DFT results

Hf10MnSb5 in I422, (100) surface / r²SCAN / E_surf: 1.47 J/m^2
tetragonal GaHg₂CuTe₄ in I-42m / r2SCAN + SOC (remark: The undoped crystal's own electrons and holes change the coefficient by 10 μV/K or more up to 10¹⁹ per cm³ at 300 K, up to 10¹⁹ at 600 K and up to 10²⁰ at 900 K, and the second set's often at heavier doping and lower temperature too. Those values, of which some even have their sign reversed, hang on the gap, and on giving electrons and holes the same relaxation time. r2SCAN usually makes a gap too narrow) / thermoelectric power of the undoped crystal parallel to the a axis at room temperature: -95 uV/K / thermoelectric power of the undoped crystal parallel to the a axis at 600 K: -74 uV/K / thermoelectric power of the undoped crystal parallel to the a axis at 900 K: -70 uV/K / Sc (undoped, 300 K): -48 uV/K / Sc (undoped, 600 K): -54 uV/K / Sc (undoped, 900 K): -48 uV/K
orthorhombic MgSr₂Se₃ in Pnma / r2SCAN+rVV10 / E above hull: 55 meV per atom / atomization energy per atom: 4.33 eV/atom / density: 4.41 g/cm^3
La2ScAlO6 in P21/c, at 600 K / r²SCAN / median mean free path of heat carriers: 11 nm / median vg of heat-carrying phonons: 3.1 km s⁻¹ / median lifetime of the phonons responsible for heat conduction: 3.5 ps
orthorhombic WMnCa₂N₄ in Pmn2₁ / r²SCAN / electric field gradient Vzz at Ca: -2.71 ×10²¹ V/m² / ηQ(Ca): 0.41 / size of the Ca NMR quadrupolar coupling CQ: 2.67 MHz / highest nuclear quadrupole resonance frequency of calcium: 0.563 MHz / electric field gradient Vzz at Mn: 1.67 ×10²¹ V/m² / ηQ(Mn): 0.06
ScInSe3 in R3m / r2SCAN+D3(BJ) / G_VRH: 19.85 GPa / Hill-averaged Young's modulus: 50.45 GPa / C11: 86.76 GPa / C12: 29.54 GPa / C13: 16.25 GPa
a-Si-Mg-Sc-O (cation ratio Si:Mg:Sc = 42:34:24) / HSE (remark: a learned potential made the glass) / computed energy gap including band tails: 5.462 eV
Y11In6Ge4 in I4/mmm / r²SCAN / number of electrons in occupied 4s states per Ge atom: 1.4 / band center ε_4s − EF of occupied Ge states: -8.16 eV / number of electrons in occupied 4p states per Ge atom: 3.2 / band center ε_4p − EF of occupied Ge states: -1.91 eV
C11H21O2P in P-1 / r2SCAN+rVV10 / number of electrons in occupied 2p states per O atom: 4.8 / occupied O 2p band center relative to the valence band maximum: -3.99 eV
rhombohedral BiRh₄Sc₃ in R-3m / r²SCAN / shortest Sc–Rh distance: 2.64 Å / shortest Rh–Bi distance: 2.88 Å
monoclinic MnCu₂Tl₂Br₆ in C2/m / r2SCAN+U+rVV10 / energy offset ΔE to the next same-spin valence band: 0.04 eV
rhombohedral Al₆C₃N₂ in R-3m / SCAN+rVV10 / average volume per atom: 11.1 Å³/atom; vs experimental value: volume = 11.08 Å³/atom (diffraction)
amorphous Sr40Al30Si30 oxide / r2SCAN+rVV10 (remark: a learned potential made the glass) / high-frequency dielectric constant: 2.70 / relative permittivity εr (static): 8.72
hexagonal AuScSi in P6₃mc / r²SCAN / interband part of Im ε(ω) at a photon energy of 3 eV: 18 / interband part of Im ε(ω) at a photon energy of 5 eV: 9.4
RbNa2BO3 in Pmmn, interstitial B / HSE (remark: further charges may be stable) / (-1/0) level relative to the valence band maximum: 4.64 eV / (-1/0) level's depth below the conduction band minimum: 0.21 eV
monoclinic Sn₃O₅ in C2/c / r2SCAN+rVV10 / magnetization M: 0.00 μB per atom
monoclinic Ti₂ZnCaO₆ in C2/c / r²SCAN / electric field gradient Vzz at Ca: 3.58 ×10²¹ V/m² / ηQ(Ca): 0.44 / size of the Ca NMR quadrupolar coupling CQ: 3.54 MHz / highest nuclear quadrupole resonance frequency of calcium: 0.743 MHz / electric field gradient Vzz at Zn: -6.11 ×10²¹ V/m² / ηQ(Zn): 0.03
trigonal NbLiNaCl₆ in P-31c / r2SCAN+rVV10 / electron mass m* in the basal (ab) plane: 3.3 m0 / electron effective mass along the c axis: 13 m0
tetragonal NiCoSrP₂ in I-4m2 / r²SCAN / ΔHf: -0.85 eV/atom
a-Si-P-Zr-O (cation ratio Si:P:Zr = 71:15:14) / r2SCAN+rVV10 (remark: a learned potential made the glass) / high-frequency dielectric constant: 2.43 / relative permittivity εr (static): 5.28
C28H26N4O10S2 in P-1 / r2SCAN+rVV10 / E above hull: 201 meV per atom / atomization energy per atom: 5.04 eV/atom / density: 1.63 g/cm^3
tetragonal CuCaBN in P4/nmm, V_{Cu} (q = 0) center, supercell size: 32 atoms / HSE / electronic density of states near the Fermi level (within about 0.4 eV): 0.233 states/eV per atom
tetragonal V₂Sc₂Ba₃P₂O₅ in I4/mmm, double counting: following, bands: r2scan, kelvin: 600 / r2SCAN+DMFT at 600 K / DMFT magnetic-ion character of the band-edge states (lesser of the two edge values, 0 if there is no gap or a broad band defines it): 0.00 %
Si, N_{Si}-Sn_{Si} associate / HSE / (0/+1) level relative to the valence band maximum: 0.70 eV / (0/+1) level's depth below the conduction band minimum: 0.44 eV / (-1/0) level relative to the valence band maximum: 0.97 eV / (-1/0) level's depth below the conduction band minimum: 0.18 eV
orthorhombic Sc₃GeN in Cmcm / r²SCAN / size of the N NMR quadrupolar coupling CQ: 0.320 MHz / highest nuclear quadrupole resonance frequency of nitrogen: 0.306 MHz
YSbTe in Pnma / r2SCAN+rVV10 / computed minimum direct band gap with spin-orbit coupling: 0.76 eV
cubic GaMnCu₂ in Fm-3m / GGA-PBEsol / softest optical mode frequency at q = 0 (negative if unstable): 157.2 cm-1
Gd2S3-type Sc₂O₃ / LDA / computed band gap: 2.30 eV; vs experimental value: Sc2O3 (bixbyite, Ia-3): band gap = 6.3 eV
monoclinic RuCa₂Si₂ in C2/m / GGA-PBEsol (remark: without LO-TO splitting) / highest-frequency Γ mode without LO–TO splitting: 364 cm-1
hexagonal V₃GeC₂ in P6₃/mmc / r²SCAN / ΔHf: -0.54 eV/atom
monoclinic NpLiNa₂O₄ in P2/m / r²SCAN / average volume per atom: 12.5 Å³/atom
triclinic Pu₃CdRb₂O₁₂ in P-1 / r2SCAN+U / mean Bader charge on rubidium atoms: 0.93 e / mean Bader charge on cadmium atoms: 1.44 e / mean Bader charge on plutonium atoms: 2.77 e / mean Bader charge on oxygen atoms: -0.97 e